r2SCAN+DMFT at 600 K with a fixed double counting, paramagnetic predicts that V2GeN in P63/mmc, no. 194 has a PM-state E_gap (DMFT) of 0.0 eV, a m*/m_band (DMFT) of 1.30, a DMFT-calculated electronic heat capacity coefficient per f.u. of 12.0 mJ/(mol K²), a maximum instantaneous local moment along a single axis (DMFT) of 1.82 Bohr magnetons and a maximum persistent local magnetic moment along one axis in the paramagnetic state (DMFT) of 0.30 Bohr magnetons. In the lab, it shows a band gap of 0 eV (metallic, no gap).

PBEsol+DMFT at 600 K with a fixed double counting, paramagnetic gives Sr3Ni4Zn4 in Immm, no. 71 (double counting: fixed, bands: pbesol, kelvin: 600) a PM-state E_gap (DMFT) of 0.0 eV, a m*/m_band (DMFT) of 1.20, a DMFT-calculated electronic heat capacity coefficient per f.u. of 16.0 mJ/(mol K²), a maximum persistent local magnetic moment along one axis in the paramagnetic state (DMFT) of 0.10 Bohr magnetons and a maximum instantaneous local moment along a single axis (DMFT) of 0.87 Bohr magnetons.

PBEsol+DMFT at 600 K with a fixed double counting, paramagnetic gives V3Co9Si4 in Pm-3m, no. 221 (double counting: fixed, bands: pbesol, kelvin: 600) a PM-state E_gap (DMFT) of 0.0 eV, a m*/m_band (DMFT) of 1.93, a DMFT-calculated electronic heat capacity coefficient per f.u. of 151.1 mJ/(mol K²), a maximum persistent local magnetic moment along one axis in the paramagnetic state (DMFT) of 1.15 Bohr magnetons and a maximum instantaneous local moment along a single axis (DMFT) of 1.80 Bohr magnetons.

PBEsol+DMFT at 600 K with U = 6.6 eV and a fixed double counting, paramagnetic predicts that Fe2Cd in Fd-3m, no. 227 (u: 6.6, double counting: fixed, bands: pbesol, kelvin: 600) has a PM-state E_gap (DMFT) of 0.0 eV, a maximum persistent local magnetic moment along one axis in the paramagnetic state (DMFT) of 2.02 Bohr magnetons and a maximum instantaneous local moment along a single axis (DMFT) of 2.45 Bohr magnetons.